Calculations on LuCo3B2 [P6/mmm] with optB88-vdW yield a spin moment of Co of 0.00 μB.

Calculations on Heusler Co2TiAl [Fm-3m] with r2SCANh yield a spin moment of Co of 1.43 μB. When it is measured, the ordered moment is 0.35 μB (for Co).